Task: estimate the GGA-PBEsol result for CaMnO₂ (space group Pmmn).
Answer: cell volume per atom 12 Å³ per atom

Task: estimate the r²SCAN result for K₄BaP₂Se (space group I4/mcm).
Answer: cell volume per atom 32 Å³ per atom

Q: What does r2SCAN+rVV10 give for TaO2(ClO2) (space group Cc)?
A: The cell volume per atom is 14 Å³ per atom.

Task: estimate the MACE-MPA-0 (machine-learned potential) result for aluminum antimonide (+1.5% uniaxial strain along [110]).
Answer: cell volume per atom 30 Å³ per atom
Measurements on unstrained AlSb (F-43m) find a volume of 28.86 Å³/atom (diffraction).

Task: estimate the r²SCAN result for Ca₇Ni₂Si (space group R3̄m).
Answer: cell volume per atom 33 Å³ per atom

Q: What does GGA-PBEsol give for bcc calcium?
A: The cell volume per atom is 40 Å³ per atom.
When Ca (Fm-3m) is measured, the volume is 43.93 Å³/atom (298 K, diffraction).

Q: What does r2SCAN+rVV10 give for K₂AgAsCl₆ (space group Fm3̄m)?
A: The cell volume per atom is 26 Å³ per atom.

Q: What does PET-OMAD-S (machine-learned potential) give for antifluorite lithium selenide (space group Fm3̄m)?
A: The cell volume per atom is 18 Å³ per atom.
In the lab, Li2Se (Fm-3m) shows a volume of 18.05 Å³/atom (diffraction).